DFT results

[DFT-PBEsol] PdS (P4_2/mmc): absolute entropy at 298.15 K = 55.94 J/(mol K); vs observed: PdS (P42/m): standard entropy = 46 J/(mol K) (298 K)
[a learned potential, harmonic, at constant volume, on a structure that the potential relaxed and DFT didn't] TiNbSn (Cmcm), element: Sn: harmonic phonon heat capacity at 298 K calculated with a machine-learned potential = 70.2 J/(mol K)
[PET-OMAD-S (machine-learned potential)] GeSi5 (I-4m2): lowest optical phonon frequency at Γ (imaginary shown as negative) = 105.7 cm-1, mean linear expansion coefficient α at 300 K = 2.469 10⁻⁶/K, Grüneisen constant γ at 300 K = 0.371, Cp (300 K) = 123.84 J/(mol K), absolute entropy at 298.15 K = 132.72 J/(mol K)
[PET-OMAD-S (machine-learned potential)] AuCd-type MoIr: lowest optical phonon frequency at Γ (imaginary shown as negative) = 112.8 cm-1, mean linear expansion coefficient α at 300 K = 6.256 10⁻⁶/K, Grüneisen constant γ at 300 K = 2.129, Cp (300 K) = 47.76 J/(mol K), absolute entropy at 298.15 K = 64.34 J/(mol K)
[r2SCAN, quasi-harmonic to first order, at constant pressure] monoclinic AlNbO4 (C2/m): r2SCAN isobaric heat capacity at 300 K = 105.6 J/(mol K); vs observed: heat capacity = 98.88 J/(mol K) (polycrystal, 273 K, DSC)
[DFT-PBEsol] rutile GeO2: absolute entropy at 298.15 K = 42.93 J/(mol K); vs observed: standard entropy = 9.5 cal/(mol K) (tetragonal, 298 K)
[DFT-PBEsol] ZrInN2 (P4/mmm): mean linear expansion coefficient α at 300 K = 9.614 10⁻⁶/K, Grüneisen constant γ at 300 K = 2.021, Cp (300 K) = 86.64 J/(mol K), absolute entropy at 298.15 K = 94.16 J/(mol K)
[a learned potential, quasi-harmonic to first order, at constant pressure, on a structure that the potential relaxed and DFT didn't] Cu3Sn (Pmmn): heat capacity at constant pressure at 300 K by a learned potential = 100.0 J/(mol K); vs observed: heat capacity = 101 J/(mol K) (orthorhombic Cu3Ti type)
[a learned potential, harmonic, on a structure that the potential relaxed and DFT didn't] KNa2I3O9 (P3c1), element: K: edge ratio ν_high/ν_low of the lowest-lying vibrational band gap predicted by an ML potential (1 for a gapless spectrum) = 1.48, zero-point energy from a machine-learned potential = 56.9 meV/atom, vibrational entropy at 298 K by a learned potential = 405 J/(mol K), MLIP-predicted mean potassium phonon frequency = 120 cm-1
[a learned potential, harmonic, on a structure that the potential relaxed and DFT didn't] PbS (P2_13): edge ratio ν_high/ν_low of the lowest-lying vibrational band gap predicted by an ML potential (1 for a gapless spectrum) = 1, zero-point energy from a machine-learned potential = 23.7 meV/atom, vibrational entropy at 298 K by a learned potential = 87.2 J/(mol K); vs observed: PbS (Fm-3m): standard entropy = 91 J/(mol K) (298 K)
[PET-OMat, harmonic (on a structure that the potential relaxed and DFT didn't)] CoGa2 (P4/mmm): edge ratio ν_high/ν_low of the lowest-lying vibrational band gap predicted by an ML potential (1 for a gapless spectrum) = 1, zero-point energy from a machine-learned potential = 30.1 meV/atom, vibrational entropy at 298 K by a learned potential = 99.9 J/(mol K), harmonic phonon heat capacity at 298 K calculated with a machine-learned potential = 70.8 J/(mol K)
[DFT (LDA)] zinc blende BeSe (F-43m): mean linear expansion coefficient α at 300 K = 6.515 10⁻⁶/K, Grüneisen constant γ at 300 K = 0.836, Cp (300 K) = 39.18 J/(mol K), absolute entropy at 298.15 K = 42.58 J/(mol K)